Computed values

- CrVO3 in R-3, #148: r²SCAN+U bulk over shear modulus 2.11, longitudinal sound speed 8.61 km/s, transverse sound speed 4.64 km/s, mean sound speed 5.18 km/s, Debye temperature 717 K, minimum lattice thermal conductivity 2.2 W/(m K)
- LaPTe in Pnma, #62: r²SCAN+rVV10 bulk over shear modulus 1.68, longitudinal sound speed 4.08 km/s, transverse sound speed 2.35 km/s, mean sound speed 2.61 km/s, Debye temperature 255 K, minimum lattice thermal conductivity 0.53 W/(m K)
- La7Mg in Fm-3m: r2SCAN meta-GGA (remark: metallic, and in good metals electrons carry most of the heat) bulk over shear modulus 1.49, longitudinal sound speed 2.89 km/s, transverse sound speed 1.72 km/s, mean sound speed 1.90 km/s, Debye temperature 173 K, minimum lattice thermal conductivity 0.33 W/(m K)
- Ba2Sn2Bi in Cmmm, #65: r²SCAN+rVV10 (remark: metallic, and in good metals electrons carry most of the heat) bulk over shear modulus 2.02, longitudinal sound speed 2.98 km/s, transverse sound speed 1.63 km/s, mean sound speed 1.81 km/s, Debye temperature 163 K, minimum lattice thermal conductivity 0.32 W/(m K)
- γ-germanium telluride: r²SCAN+rVV10 bulk over shear modulus 0.90, longitudinal sound speed 3.38 km/s, transverse sound speed 2.26 km/s, mean sound speed 2.47 km/s, Debye temperature 246 K, minimum lattice thermal conductivity 0.49 W/(m K); vs lab value: GeTe (R3m): longitudinal speed of sound 3.437 km/s, transverse speed of sound 1.8 km/s (polycrystal, resonant ultrasound spectroscopy), mean speed of sound 2.19 km/s (polycrystal, 295 K, ultrasonic pulse-echo), Debye temperature 166 K (calorimetric, low-temperature limit)
- uranium antimonide in R-3m, #166: r²SCAN+rVV10 (remark: metallic, and in good metals electrons carry most of the heat) bulk over shear modulus 1.83, longitudinal sound speed 3.35 km/s, transverse sound speed 1.89 km/s, mean sound speed 2.10 km/s, Debye temperature 199 K, minimum lattice thermal conductivity 0.40 W/(m K)
- Rb2LiVCl6 in C2/m, #12: r²SCAN+U bulk over shear modulus 2.17, longitudinal sound speed 3.51 km/s, transverse sound speed 1.87 km/s, mean sound speed 2.09 km/s, Debye temperature 213 K, minimum lattice thermal conductivity 0.47 W/(m K)
- Y3CoGa3Si2 in P-62m, #189: r2SCAN meta-GGA (remark: metallic, and in good metals electrons carry most of the heat) bulk over shear modulus 1.32, longitudinal sound speed 5.61 km/s, transverse sound speed 3.44 km/s, mean sound speed 3.80 km/s, Debye temperature 426 K, minimum lattice thermal conductivity 0.99 W/(m K)
- Sc3PdPt2In3 in P-62m, #189: r2SCAN meta-GGA (remark: metallic, and in good metals electrons carry most of the heat) bulk over shear modulus 2.78, longitudinal sound speed 4.29 km/s, transverse sound speed 2.12 km/s, mean sound speed 2.38 km/s, Debye temperature 264 K, minimum lattice thermal conductivity 0.66 W/(m K)
- LuCrO4 in I4122, #98: r²SCAN+U bulk over shear modulus 2.69, longitudinal sound speed 5.90 km/s, transverse sound speed 2.94 km/s, mean sound speed 3.30 km/s, Debye temperature 422 K, minimum lattice thermal conductivity 1.2 W/(m K)
- MnPt12Sn3 in P4/mmm, #123: r2SCAN meta-GGA (remark: metallic, and in good metals electrons carry most of the heat) bulk over shear modulus 3.12, longitudinal sound speed 4.21 km/s, transverse sound speed 1.99 km/s, mean sound speed 2.24 km/s, Debye temperature 265 K, minimum lattice thermal conductivity 0.72 W/(m K)
- K3SmSi2O7 in P63/mcm, #193: r2SCAN meta-GGA bulk over shear modulus 2.08, longitudinal sound speed 6.53 km/s, transverse sound speed 3.54 km/s, mean sound speed 3.95 km/s, Debye temperature 465 K, minimum lattice thermal conductivity 1.2 W/(m K)
- Y2Si in C2/m, #12: r2SCAN meta-GGA (remark: metallic, and in good metals electrons carry most of the heat) bulk over shear modulus 1.51, longitudinal sound speed 5.15 km/s, transverse sound speed 3.05 km/s, mean sound speed 3.38 km/s, Debye temperature 341 K, minimum lattice thermal conductivity 0.72 W/(m K)
- aluminum nitride in R3m, #160: r2SCAN meta-GGA bulk over shear modulus 1.58, longitudinal sound speed 10.9 km/s, transverse sound speed 6.38 km/s, mean sound speed 7.07 km/s, Debye temperature 964 K, minimum lattice thermal conductivity 2.8 W/(m K); vs lab value: AlN (P63mc): longitudinal speed of sound 10.4 km/s, mean speed of sound 7.092 km/s (single crystal, average of measured single-crystal elastic constants); AlN (wurtzite, P63mc): transverse speed of sound 6333 m/s, or 6.333 km/s, Debye temperature 1150 K
- AgPtIrO6 in P-31c, #163: r2SCAN meta-GGA (remark: metallic, and in good metals electrons carry most of the heat) bulk over shear modulus 2.89, longitudinal sound speed 4.08 km/s, transverse sound speed 1.98 km/s, mean sound speed 2.23 km/s, Debye temperature 289 K, minimum lattice thermal conductivity 0.85 W/(m K)
- Ag2Zn2Al in C2/c: r2SCAN meta-GGA (remark: metallic, and in good metals electrons carry most of the heat) bulk over shear modulus 2.42, longitudinal sound speed 4.50 km/s, transverse sound speed 2.32 km/s, mean sound speed 2.60 km/s, Debye temperature 310 K, minimum lattice thermal conductivity 0.82 W/(m K)
- La6PtP2S3 in C2/m, #12: r²SCAN+rVV10 (remark: metallic, and in good metals electrons carry most of the heat) bulk over shear modulus 2.11, longitudinal sound speed 4.57 km/s, transverse sound speed 2.46 km/s, mean sound speed 2.75 km/s, Debye temperature 275 K, minimum lattice thermal conductivity 0.59 W/(m K)
- Ba2Sc2Bi2P in I4/mmm, #139: r²SCAN+rVV10 (remark: metallic, and in good metals electrons carry most of the heat) bulk over shear modulus 1.65, longitudinal sound speed 3.64 km/s, transverse sound speed 2.11 km/s, mean sound speed 2.34 km/s, Debye temperature 219 K, minimum lattice thermal conductivity 0.43 W/(m K)
- LaYTi in P4/nmm, #129: r2SCAN meta-GGA (remark: metallic, and in good metals electrons carry most of the heat) bulk over shear modulus 1.55, longitudinal sound speed 3.86 km/s, transverse sound speed 2.27 km/s, mean sound speed 2.52 km/s, Debye temperature 243 K, minimum lattice thermal conductivity 0.49 W/(m K)
- GaBi3 in Pm-3m, #221: r²SCAN+rVV10 (remark: metallic, and in good metals electrons carry most of the heat) bulk over shear modulus 5.69, longitudinal sound speed 2.55 km/s, transverse sound speed 0.96 km/s, mean sound speed 1.09 km/s, Debye temperature 106 K, minimum lattice thermal conductivity 0.27 W/(m K)
- La2CuGa3 in Pmm2, #25: r2SCAN meta-GGA (remark: metallic, and in good metals electrons carry most of the heat) bulk over shear modulus 2.37, longitudinal sound speed 4.09 km/s, transverse sound speed 2.12 km/s, mean sound speed 2.38 km/s, Debye temperature 247 K, minimum lattice thermal conductivity 0.57 W/(m K)
- Hf3SiC in Cmcm, #63: r2SCAN meta-GGA (remark: metallic, and in good metals electrons carry most of the heat) bulk over shear modulus 1.61, longitudinal sound speed 5.19 km/s, transverse sound speed 3.02 km/s, mean sound speed 3.35 km/s, Debye temperature 393 K, minimum lattice thermal conductivity 0.97 W/(m K)
- Ba2Cu2F7 in P-1, #2: r2SCAN meta-GGA bulk over shear modulus 2.91, longitudinal sound speed 3.53 km/s, transverse sound speed 1.71 km/s, mean sound speed 1.92 km/s, Debye temperature 223 K, minimum lattice thermal conductivity 0.58 W/(m K)
- AgNi2VS4 in P-42m, #111: r2SCAN meta-GGA bulk over shear modulus 2.91, longitudinal sound speed 3.81 km/s, transverse sound speed 1.85 km/s, mean sound speed 2.08 km/s, Debye temperature 225 K, minimum lattice thermal conductivity 0.55 W/(m K)